First-principles data

Measurements on unstrained ZnWO4 (P2/c) find a volume of 11.07 Å³/atom (293 K, diffraction). We ran DFT (LDA) on ZnWO4 (P2/c) (-2% uniaxial strain along [010]) and found that its volume is 10.6 Å³ per atom.

We ran HISS on AgMnO2 (C2/m) (+2% biaxial strain in the (100) plane) (remark: not the ground state) and found that its volume is 12.8 Å³ per atom.

When AgLaPt2Al2 (P-3m1) is calculated with PET-MAD-S 1.6 (machine-learned potential), the volume is 19.2 Å³ per atom.

When Sc2Co3Ga (R-3m) (at 10 GPa) is calculated with HSE03, the volume is 13.1 Å³ per atom.